SrGeIrO6 (P-31c) by r²SCAN => largest spin moment within a sphere 1.08 μB
cubic ZrURa₂O₆ (Fm3̄m, no. 225) by r²SCAN+U => largest spin moment within a sphere 1.66 μB
GdAu (Cmcm) by r²SCAN => largest spin moment within a sphere 7.14 μB
cubic HfNiF₆ (Fm3̄m, no. 225) by r²SCAN+U => largest spin moment within a sphere 1.77 μB
La2FeRhSi2 (P-4m2) by r²SCAN => largest spin moment within a sphere 2.30 μB
EuNb2O6 (Pnma) by r²SCAN => largest spin moment within a sphere 6.53 μB, best other order less best altermagnet -6.0 meV per magnetic atom
Nb2Co2Pd (P4/mbm) by r²SCAN => largest spin moment within a sphere 0.76 μB, mean spin splitting in the top 1 eV of filled states 0.061 eV, mean spin splitting in the bottom 1 eV of empty states 0.069 eV, largest spin polarisation of a current 38 %, best other order less best altermagnet 6.3 meV per magnetic atom
monoclinic ReAg₂F₇ (C2/c, no. 15) by r²SCAN => largest spin moment within a sphere 0.97 μB
orthorhombic gadolinium tritelluride (GdTe₃) (Cmcm, no. 63) by r²SCAN+rVV10 => largest spin moment within a sphere 7.07 μB
Na2Fe(CO3)(PO4) (P21/m) by r²SCAN+U => largest spin moment within a sphere 4.00 μB
tetragonal CuAg₂F₄ (I4/mmm, no. 139) by r²SCAN+U => largest spin moment within a sphere 0.79 μB
orthorhombic TiFeF₆ (Immm, no. 71) by r²SCAN+U => largest spin moment within a sphere 3.51 μB
zircon-type ytterbium arsenate by r²SCAN => largest spin moment within a sphere 0.97 μB
CrN (P63/mmc) by r²SCAN => largest spin moment within a sphere 2.19 μB, best other order less best altermagnet -353 meV per magnetic atom [experimental value: CrN (orthorhombic antiferromagnetic, Pnma): ordered moment = 2.36 μB (for Cr, neutron diffraction)]
monoclinic CoCaBaO₄ (P2₁/m, no. 11) by r²SCAN+U => largest spin moment within a sphere 2.92 μB
hexagonal CeRbPo₂ (P6₃/mmc, no. 194) by r²SCAN+rVV10 => largest spin moment within a sphere 1.06 μB
monoclinic UPb₂Tl₃Te₆ (C2/m, no. 12) by r²SCAN+rVV10 => largest spin moment within a sphere 1.79 μB
monoclinic CrAgKCl₆ (C2, no. 5) by r²SCAN+U+rVV10 => largest spin moment within a sphere 2.69 μB
monoclinic Na₂CuAsO₇C (P2₁/m, no. 11) by r²SCAN => largest spin moment within a sphere 0.97 μB
TaMn4Zn (F-43m) by r²SCAN => largest spin moment within a sphere 2.40 μB, best other order less best altermagnet -71 meV per magnetic atom
tetragonal CePo₂ (P4/nmm, no. 129) by r²SCAN+rVV10 => largest spin moment within a sphere 1.06 μB
Cu4NiGe2S7 (C2) by r²SCAN => largest spin moment within a sphere 1.20 μB
AlIr2O6 (P321) by r²SCAN => largest spin moment within a sphere 0.46 μB
monoclinic SnCe₂Cs₃S₆ (C2/m, no. 12) by r²SCAN+rVV10 => largest spin moment within a sphere 0.56 μB
ScCo2Ga (P4/mmm) by r²SCAN => largest spin moment within a sphere 1.26 μB, best other order less best altermagnet -10 meV per magnetic atom
orthorhombic Al₅Co₆Ge (Cmmm, no. 65) by r²SCAN => largest spin moment within a sphere 0.71 μB
V12GaAl3 (Pmmm) by r²SCAN => largest spin moment within a sphere 1.12 μB
tetragonal CuNiFe (P4/nmm, no. 129) by r²SCAN => largest spin moment within a sphere 2.91 μB
La3Co3Bi (P21/m) by r²SCAN => largest spin moment within a sphere 1.73 μB
orthorhombic Cu₃MoO₉S (Pnma, no. 62) by r²SCAN+U => largest spin moment within a sphere 0.74 μB, mean spin splitting in the top 1 eV of filled states 0.007 eV, mean spin splitting in the bottom 1 eV of empty states 0.006 eV, best other order less best altermagnet 0.1 meV per magnetic atom
V2RhPd2Pt (Pmc21) by r²SCAN => largest spin moment within a sphere 1.64 μB, best other order less best altermagnet -7.1 meV per magnetic atom
FeIr (R-3m) by r²SCAN => largest spin moment within a sphere 3.06 μB